Calculated properties

double perovskite Ba2NiWO6 | hybrid DFT (HSE06) | calculated band gap: 4.51 eV; vs experiment: band gap 3.2 eV (powder, UV-visible diffuse reflectance)
Ca3Fe2TiO8 in P21 | hybrid DFT (HSE06) | calculated band gap: 3.53 eV
FeCo3Ge in Cmcm | r²SCAN+rVV10 | calculated band gap: 0.00 eV
CsEuBrCl2 in P4/mbm | hybrid DFT (HSE06) | calculated band gap: 3.19 eV